Computed values

- 1T-PtS2 (P-3m1, No. 164): r²SCAN+D3(BJ) lattice parameter a 3.552 Å, unit cell dimension c 5.079 Å, crystallographic density Dx 7.756 g/cm³, mean nearest-neighbour (NN) spacing 2.387 Å; vs experimental value: a = 3.542, c = 5.043 Å (CdI2 type, single crystal), density = 7.85 g/cm³ (hexagonal, 298 K)
- Ca2Mg3Pd2 (C2/m), +1% biaxial strain in the (001) plane: r2SCAN meta-GGA lattice parameter a 10.69 Å, unit-cell edge length b 4.336 Å, unit cell dimension c 7.625 Å, crystallographic density Dx 3.770 g/cm³, mean nearest-neighbour (NN) spacing 2.830 Å, min. Ca–1NN distance 3.041 Å
- sodium lithium silver carbide (Na2LiAg3C6) (R32, No. 155), +2.25% uniaxial strain along [11-20]: r2SCAN meta-GGA lattice parameter a 7.143 Å, unit cell dimension c 15.87 Å, crystallographic density Dx 3.128 g/cm³, mean nearest-neighbour (NN) spacing 1.749 Å, min. Na–1NN distance 2.578 Å, distance from Na to its farthest first-shell neighbor 2.598 Å
- Ag2CdGeS4 (Pmn2_1, No. 31), substitutional tungsten impurity at the silver site, 1 in 8: r2SCAN meta-GGA lattice parameter a 7.825 Å, unit-cell edge length b 7.169 Å, unit cell dimension c 6.671 Å, mean distance between the dopant and its 4 nearest neighbours 2.275 Å, per-atom volume change ΔV/V0 1.627 %
- titanium nickel germanide (TiNi6Ge) (P4/mmm, No. 123), substitutional iron impurity at the nickel site (next to 8 Ni and 4 Ti), 1 in 24: GGA-PBEsol lattice parameter a 3.547 Å, unit cell dimension c 7.071 Å, mean distance between the dopant and its 12 nearest neighbours 2.511 Å, per-atom volume change ΔV/V0 0.148 %
- sodium titanium oxide (Na2Ti6O13) (C2/m, No. 12): r²SCANh lattice parameter a 15.076 Å, unit-cell edge length b 3.717 Å, unit cell dimension c 9.172 Å, angle β between lattice vectors a and c 98.95 deg
- ordered BaZnSi0.5Sn0.5 (P-6m2, No. 187), substitutional europium impurity at the barium site, 1 in 8: GGA-PBEsol lattice parameter a 4.462 Å, unit cell dimension c 9.624 Å, mean distance between the dopant and its 12 nearest neighbours 3.466 Å, per-atom volume change ΔV/V0 -2.128 %
- PbB4O7 (Pmn2_1, No. 31): B3LYP lattice parameter a 10.962 Å, unit-cell edge length b 4.493 Å, unit cell dimension c 4.284 Å; vs experimental value: a = 10.86, b = 4.463, c = 4.251 Å (293 K, diffraction, on the paper's own axes)
- delta-AuSn: r2SCAN meta-GGA lattice parameter a 4.357 Å, unit cell dimension c 5.595 Å, crystallographic density Dx 11.39 g/cm³, mean nearest-neighbour (NN) spacing 2.838 Å, min. Au–1NN distance 2.798 Å, distance from Au to its farthest first-shell neighbor 2.878 Å; vs experimental value: a = 4.323, c = 5.517 Å (δ), density = 11.6 g/cm³ (NiAs type)
- Ga5P3Se3 (Pm, No. 6): r2SCAN meta-GGA lattice parameter a 3.858 Å, unit-cell edge length b 11.58 Å, unit cell dimension c 5.511 Å
- protactinium phosphide (Pa3P4) (I-43d, No. 220), substitutional arsenic impurity at the phosphorus site, 1 in 16: r2SCAN meta-GGA lattice parameter a 8.309 Å, mean distance between the dopant and its 9 nearest neighbours 2.988 Å, per-atom volume change ΔV/V0 0.608 %
- CaCd2ZnSe4 (R3m), at 1 GPa: HSE06 hybrid DFT lattice parameter a 4.287 Å, unit cell dimension c 42.81 Å, crystallographic density Dx 4.724 g/cm³, mean nearest-neighbour (NN) spacing 2.592 Å, min. Se–1NN distance 2.444 Å, distance from Se to its farthest first-shell neighbor 2.859 Å
- Ba3Al2GeSi, thin film exposing the (100) face, about 11 Å thick (on the ordered crystal's own axes): GGA-PBEsol lattice parameter a 5.016 Å, unit-cell edge length b 19.87 Å, mean nearest-neighbour (NN) spacing 2.902 Å, distance between the outermost atomic planes 9.233 Å
- Y6AuAg5 (P2/m): r2SCAN meta-GGA lattice parameter a 5.115 Å, unit-cell edge length b 7.231 Å, unit cell dimension c 8.072 Å
- Cs2In2(Te4O10)(TeO3)2 (P-1, No. 2): GGA-PBE lattice parameter a 5.888 Å, unit-cell edge length b 8.045 Å, unit cell dimension c 11.433 Å, unit-cell parameter α 78.85 deg, angle β between lattice vectors a and c 89.67 deg, γ 71.50 deg
- Na2O (Fm-3m): vdW-DF3-opt2 lattice parameter a 5.528 Å; vs experimental value: a = 5.55 Å (fluorite, X-ray diffraction)